Simulation summary

We ran DFT-r2SCAN on Y on the La site (14-fold site) in La6RhTe2 [P31m, no. 157] (1 in every 18 substituted) and found that its lattice constant a is 8.832 Å, its lattice constant c is 4.090 Å, its mean distance from the doped site to its 2 nearest neighbours is 2.904 Å and its change in volume per atom is -0.531 %.
We ran LAK on tungsten tetrachloride oxide [I4, no. 79] and found that its lattice constant a is 8.457 Å and its lattice constant c is 3.995 Å. When it is measured, a = 8.463, c = 3.989 Å (tetragonal, X-ray powder diffraction).
When Ti5Si [Cmmm, no. 65] is calculated with DFT-r2SCAN, the lattice constant a is 3.907 Å, the lattice constant b is 12.98 Å, the lattice constant c is 3.813 Å, the density is 4.593 g/cm³, the mean distance to the nearest neighbour is 2.731 Å and the mean distance from Si to its 12 nearest neighbours is 2.815 Å.
When Ga on the Ge site in RuNiGe4 [I4/mcm, no. 140] (Ga doping level: 3.12%) is calculated with DFT-r2SCAN, the lattice constant a is 5.860 Å, the lattice constant c is 10.49 Å, the mean distance from the doped site to its 6 nearest neighbours is 2.598 Å and the change in volume per atom is 0.015 %.
When PbAl2SnO6 [Amm2, no. 38] is calculated with DFT-HSE06, the lattice constant a is 3.396 Å, the lattice constant b is 7.409 Å, the lattice constant c is 8.937 Å, the density is 7.029 g/cm³ and the mean distance to the nearest neighbour is 1.908 Å.
When ordered Sn0.25Ge0.75Te [Pm, no. 6] is calculated with r2SCAN+rVV10, the lattice constant a is 7.357 Å, the lattice constant b is 4.242 Å and the lattice constant c is 7.759 Å.
When IrCuAl4 [I422, no. 97] is calculated with DFT-r2SCAN, the lattice constant a is 6.027 Å, the lattice constant c is 4.956 Å, the density is 6.708 g/cm³ and the mean distance to the nearest neighbour is 2.544 Å.
When SrCd2Sb2 [P-3m1, no. 164] is calculated with optB88-vdW, the lattice constant a is 4.773 Å and the lattice constant c is 7.828 Å. In the lab, SrCd2Sb2 (P-3m1) shows a = 4.709, c = 7.822 Å (diffraction).
We ran DFT-PBEsol on Nb5Ga3 [I4/mcm, no. 140] and found that its lattice constant a is 10.246 Å. When Nb5Ga3 (I4/mcm) is measured, a = 10.306, c = 5.07 Å (W5Si3 type).
When HfZrCoNi [Amm2, no. 38] (under biaxial strain of -1% in the (001) plane) is calculated with DFT-r2SCAN, the lattice constant a is 4.018 Å, the lattice constant b is 3.183 Å, the lattice constant c is 9.930 Å, the density is 10.13 g/cm³, the mean distance to the nearest neighbour is 2.620 Å and the shortest distance from Zr to its first shell of neighbours is 2.616 Å.
We ran optB86b-vdW on AuCu3-type uranium trialuminide and found that its lattice constant a is 4.260 Å. In the lab, it shows a = 4.253 Å (diffraction).
We ran DFT-PBEsol on Gd substituting for Y (site 2 of 2) in Y3BiTe2 [C2/m] (1 in 15) and found that its lattice constant a is 7.506 Å, its lattice constant b is 13.00 Å, its lattice constant c is 4.352 Å, its mean distance from the doped site to its 6 nearest neighbours is 3.088 Å and its change in volume per atom is 0.232 %.
When SrCuAl3 [Fmm2, no. 42] is calculated with DFT-r2SCAN, the lattice constant a is 6.032 Å, the lattice constant b is 6.028 Å, the lattice constant c is 11.13 Å, the density is 3.809 g/cm³, the mean distance to the nearest neighbour is 2.670 Å and the mean distance from Cu to its 5 nearest neighbours is 2.527 Å.
When Bi on the Si site (site 1 of 3) in ordered Sn0.0625Si0.4375Ge0.5 [P3m1, no. 156] (Bi doping level: 7.14%) is calculated with DFT-r2SCAN, the lattice constant a is 7.999 Å, the lattice constant c is 6.567 Å, the mean distance from the doped site to its 4 nearest neighbours is 2.710 Å and the change in volume per atom is 2.926 %.
When TiMnIrGe [F-43m, no. 216] is calculated with DFT-r2SCAN, the lattice constant a is 5.969 Å, the density is 11.48 g/cm³ and the mean distance to the nearest neighbour is 2.585 Å.
When Cu6InSn [P-6m2, no. 187] (under biaxial strain of -1.5% in the (0001) plane) is calculated with DFT-r2SCAN, the lattice constant a is 5.415 Å, the lattice constant c is 4.335 Å, the density is 9.274 g/cm³, the mean distance to the nearest neighbour is 2.592 Å, the shortest distance from Cu to its first shell of neighbours is 2.552 Å and the longest distance from Cu to its first shell of neighbours is 2.863 Å.
We ran DFT-r2SCAN on Ge on the Ga site in InGa2AlP4 [P-42m, no. 111] (1 in every 8 substituted) and found that its lattice constant a is 5.586 Å, its lattice constant c is 5.587 Å, its mean distance from the doped site to its 4 nearest neighbours is 2.440 Å and its change in volume per atom is 1.006 %.
We ran vdW-DF2 on Rb4Ge(P2Se6)2 [Pca2_1, no. 29] and found that its lattice constant a is 14.672 Å, its lattice constant b is 7.513 Å and its lattice constant c is 25.267 Å. As measured, Rb4Ge(P2Se6)2 (Pca21) has a = 14.188, b = 7.357, c = 24.291 Å (293 K, diffraction, on the paper's own axes).
When indium monobismuthide [P4/mmm, no. 123] (P = 4 GPa) is calculated with DFT-r2SCAN, the lattice constant a is 3.332 Å, the lattice constant c is 4.977 Å, the density is 9.732 g/cm³, the mean distance to the nearest neighbour is 3.332 Å, the shortest distance from Bi to its first shell of neighbours is 3.332 Å and the longest distance from Bi to its first shell of neighbours is 3.427 Å.
We ran DFT-r2SCAN on K on the La site (6-fold site) in La4Ti3O12 [R-3, no. 148] (1 in every 8 substituted) and found that its lattice constant a is 5.572 Å, its lattice constant c is 26.66 Å and its change in volume per atom is 2.077 %.
We ran r2SCAN+D3(BJ) on 3R-MoSSe (P = 2 GPa) and found that its lattice constant a is 3.220 Å, its lattice constant c is 18.41 Å, its density is 6.238 g/cm³, its mean distance to the nearest neighbour is 2.438 Å, its shortest distance from Se to its first shell of neighbours is 2.514 Å and its longest distance from Se to its first shell of neighbours is 2.514 Å.
We ran DFT-r2SCAN on Nb2VAu2 [I4/mmm, no. 139] and found that its lattice constant a is 3.306 Å, its lattice constant c is 15.36 Å, its density is 12.48 g/cm³, its mean distance to the nearest neighbour is 2.778 Å and its shortest distance between two atoms is 2.754 Å.
When Ag substituting for Ti (site 5 of 5) in Zr3Ti5Si8 [Pm] (20% Ag) is calculated with DFT-r2SCAN, the lattice constant a is 6.794 Å, the lattice constant b is 3.699 Å, the lattice constant c is 10.33 Å, the mean distance from the doped site to its 7 nearest neighbours is 2.752 Å and the change in volume per atom is 2.090 %.
We ran vdW-DF3-opt2 on TlBiS2 [R-3m] and found that its lattice constant a is 4.118 Å and its lattice constant c is 21.976 Å. In experiments on it, a = 4.15 Å (rhombohedral).